Experimental results

| composition | unit cell volume [Å³], experimental |
|---|---|
| TbCu2Si2 (ThCr2Si2 type, I4/mmm, 10 atoms per cell, powder, 300 K, X-ray diffraction) | 157.5 |
| FeBi2Se2Cl3O7 (P21/m, 30 atoms per cell, 90 K, diffraction) | 503.1 |
| CuBiSCl2 (Cmcm, 20 atoms per cell, diffraction) | 436.3 |
| EuInAg5 (Pnma, Z = 4, 296 K, diffraction) | 588.8 |
| LaGe3Rh (I4mm, Z = 2, 300 K, neutron powder diffraction) | 196.2 |
| Mg5Hg3 (Mn5Si3 type, P63/mcm, 16 atoms per cell) | 350.4 |
| SiS2 (Ibam, Z = 4, diffraction) | 295.7 |
| CuAlO2 (CsCl2I type, R-3m, hexagonal axes, Z = 3) | 121.1 |
| UBi (NaCl type, Fm-3m, Z = 4, x-ray diffraction) | 262.1 |
| V3Ga (Pm-3n, 8 atoms per cell) | 111.8 |
| YSn3 (Pm-3m, 4 atoms per cell, experimental value quoted from Kawashima et al.) | 101.7 |
| BaTiO3 (R3m, hexagonal axes, 15 atoms per cell, diffraction) | 192.5 |